At the r2SCAN+rVV10 level, C10H12Br10S8 [P-1] shows a bulk/shear modulus ratio of 2.18, a longitudinal wave speed c_L of 2.63 km s⁻¹, a shear-wave speed c_s of 1.40 km s⁻¹, an average acoustic velocity of 1.57 km s⁻¹, a Debye temperature (Θ_D) of 178 K and a minimum lattice contribution to the thermal conductivity of 0.44 W/m-K.

At the a model fitted to full electron-phonon transport (PBEsol, on bands fitted to HSE06's, with spin-orbit coupling) level, SiAs4S4 [I-4, #82] (carriers: holes) shows an optimal orientation-averaged p-type S²σ from a model fitted to full e-ph matrix elements of 7.2 μW/(cm K²).

According to r2SCAN+rVV10 shifted to the HSE06 gap, C24H16Cd2N14O6 [P-1, #2] has a long-wavelength refractive index of 1.89, a high-frequency dielectric constant of 3.58, a 589 nm refractive index of 1.99, a static electronic birefringence of 0.514, a birefringence (λ = 589 nm) of 0.596 and an Abbe value of 10.

At the GFN1-xTB (tight binding) level, In4As3Sb [R3m, #160] (biaxially strained by -0.5% in the (0001) plane) shows a volume per atom of 30 Å³/atom.

According to r2SCAN, ZrCr5P3 [P2_1/m, #11] has an E_form of -0.6 eV atom⁻¹.

At the r2SCAN level, MnCu4Al [Cmmm, #65] shows a G-modulus of 44.9 GPa, a Young's modulus of elasticity of 122 GPa, a transverse contraction ratio of 0.36, a density ρ of 7.52 g cm⁻³, a bulk modulus (K) of 141 GPa and a universal anisotropy of 23.

At the r2SCAN level, In2Sb [P63/mmc] (on the lattice of In2Bi) shows a theoretical bandgap of 0.0 eV.

At the r2SCAN with HSE06 band edges level, SrCa5O6 [C2/m, #12] (remark: only lower bounds) shows a p-type doping limit above the VBM of 0.06 eV and an n-type Fermi-level limit below the conduction band edge of 0.01 eV.

According to r2SCAN+U, NaLiNi(PO4)F [P2_1/c, #14] has a fluorine 2p occupation number per atom of 5.8 and a mean energy of the filled fluorine 2p states measured from the valence band edge of -3.67 eV.

According to r2SCAN, HfMn2Al5 [I4/mmm, #139] has a compression modulus of 104 GPa.

At the r2SCAN, from the Fermi surface level, AuBe5-type ZrNi5 [F-43m, #216] shows an average plasma frequency of 2.67 eV.

At the r2SCAN + spin-orbit coupling level, electrons in BaSn2 [P-3m1] (remark: The undoped crystal's own electrons and holes change the coefficient by 10 μV/K or more up to 10²⁰ per cm³ at 300 K, up to 10²⁰ at 600 K and up to 10²⁰ at 900 K, and the second set's often at heavier doping and lower temperature too. Those values, of which some even have their sign reversed, hang on the overlap, and on giving electrons and holes the same relaxation time. r2SCAN can close a real gap. HSE06 gives these bands no gap) shows a 600 K Seebeck coefficient when doped to 1e+18 carriers per cubic centimeter of 17 uV/K, a 600 K Seebeck coefficient when doped to 1e+19 carriers per cubic centimeter of 2 uV/K, a 600 K Seebeck coefficient when doped to 1e+20 carriers per cubic centimeter of -119 uV/K and a 600 K Seebeck coefficient when doped to 1e+21 carriers per cubic centimeter of -81 uV/K.

According to r2SCAN, La10Sn4N3 [I4/mmm] has a theoretical band gap with SOC of 0.00 eV.

At the r2SCAN+U level, KAgNpBr6 [P-31c, #163] shows a magnetic polarization J of 0.11 T.

At the r2SCAN+U and HSE06 level, Na2MnGeO4 [Pc, #7] (remark: signs depend on the cell's orientation) shows a piezo coefficient d31 of -0.4 pC/N, a piezo coefficient d32 of 0.2 pC/N, a piezo coefficient d33 of 0.1 pC/N and a piezo coefficient d35 of 8.5 pC/N.

At the r2SCAN+U level, BaW4O12 [Im-3m, #229] shows a Ba 5d partial density of states at the Fermi level per eV per Ba atom of 0.014, a W 5d partial density of states at the Fermi level per eV per W atom of 0.56 and an O 2p partial density of states at the Fermi level per eV per O atom of 0.042.

At the r2SCAN level, MnCo3 [Immm] (remark: metallic, and in good metals electrons carry most of the heat) shows a bulk/shear modulus ratio of 1.65, a longitudinal wave speed c_L of 6.26 km s⁻¹, a shear-wave speed c_s of 3.63 km s⁻¹, an average acoustic velocity of 4.02 km s⁻¹, a Debye temperature (Θ_D) of 530 K and a minimum lattice contribution to the thermal conductivity of 1.5 W/m-K.

According to HSE06, the (100) surface of CaMgPt2Al [I-4m2] (6.1 Å film) (remark: doubtful: it includes the strain energy of another functional's geometry) has an E_surf of 1.1 J/m^2.

At the r2SCAN level, ZrPtAl [P-62m, #189] shows a zirconium 4d occupation number per atom of 3.0, an E_F-referenced center of mass of the occupied Zr 4d partial DOS of -2.45 eV, a platinum 5d occupation number per atom of 8.9, an E_F-referenced center of mass of the occupied Pt 5d partial DOS of -4.21 eV, an aluminum 3p occupation number per atom of 2.4 and an E_F-referenced center of mass of the occupied Al 3p partial DOS of -3.24 eV.

According to r2SCAN, Ta2CrFe [Fm-3m] has a Cr-projected spin moment magnitude from a calculation with spin-orbit coupling of 0.13 μB and a Fe-projected spin moment magnitude from a calculation with spin-orbit coupling of 0.66 μB.

According to r2SCAN+rVV10 with HSE06 band edges, a nitrogen-site vacancy in PtO2N2 [R-3m, #166] (in equilibrium with the host's decomposition products) has a formation energy for E_F in the middle of the band gap of 3.14 eV.

At the r2SCAN level, Ba3CaLa2Cu6O13 [Cm, #8] shows a net magnetization of 0.0 μB/atom.

At the r2SCAN level, BaTi2O5 [C2] shows a Fröhlich α (electrons) of 2.85, an electron polaron binding energy of 207 meV, an electron polaron effective mass of 2.2 m_0, a hole Fröhlich coupling constant of 5.89 and a ⟨ħω_LO⟩ of 71 meV.

At the HSE06 level, SrMgO4 [C2, #5] (biaxially strained by +1% in the (100) plane) shows a theoretical smallest valence-to-conduction band gap at the same k-point of 5.255 eV, a harmonic mean of the directional hole effective masses of 1.834 m_0, a median photon energy hν for optical transitions of 12.34 eV, an E_strain of 1.247 meV/atom and an average in-plane stress (tensile positive) of 1.948 GPa.

At the RPA+ on r2SCAN's orbitals level, Ag migration by the interstitial mechanism in GaSb (zinc-blende, charge +1) shows a 3D migration barrier of 0.25 eV.

According to r2SCAN+rVV10, RbCuScSe3 [P2_1/m, #11] has a Cu 3d partial density of states at the Fermi level per eV per Cu atom of 0.67, a Sc 3d partial density of states at the Fermi level per eV per Sc atom of 0.14 and a Se 4p partial density of states at the Fermi level per eV per Se atom of 0.58.

According to r2SCAN, Nb3NiC [Cmcm, #63] has a compression modulus of 225 GPa.

According to r2SCAN+rVV10, Cu3Ta7O19 [P6_3/m, #176] has a volume per atom of 12 Å³/atom.

At the r2SCAN+rVV10 level, MgZnTe2 [Pmn2_1, #31] (absolute temperature 300 K) shows a phonon frequency below which 50% of the heat is carried of 31 cm⁻¹ and a phonon frequency below which 90% of the heat is carried of 70 cm⁻¹.

According to revTPSS, rhombohedral TiF3 [R-3c] has a volume per atom of 15 Å³/atom. As measured, it has a volume of 14.53 Å³/atom (diffraction).

According to PBEsol, Hf3Ni2SiGe3 [Cm, #8] has a theoretical bandgap of 0.0 eV.

According to r2SCAN, NbV2C [Cmcm] has a Drude plasma frequency of 4.05 eV, a Fermi-surface rms average of v_F of 4.20 ×10⁵ m/s, a figure of merit ρ_0λ of 13.3 ×10⁻¹⁶ Ω m², a smallest principal plasma frequency of 3.97 eV, a largest principal value of ω_p of 4.17 eV and a ρ × λ (best axis) of 12.6 ×10⁻¹⁶ Ω m².